Simulation summary

| formula | symmetry | case | method | bulk elastic modulus [GPa] | lab value |
|---|---|---|---|---|---|
| Mn2Pt5Ge | Pbam | - | DFT-r2SCAN | 205 | - |
| niobium mononitride (NbN) | Fm-3m | using the HfN cell parameters | DFT-HSE06 | 222 | NbN (Fm-3m): bulk modulus = 319 GPa (on a polycrystal) |
| ErZrRu2 | Fm-3m | - | r2SCAN+U | 161 | - |
| BiNi2SbO6 | R3 | - | r2SCAN+U | 157 | - |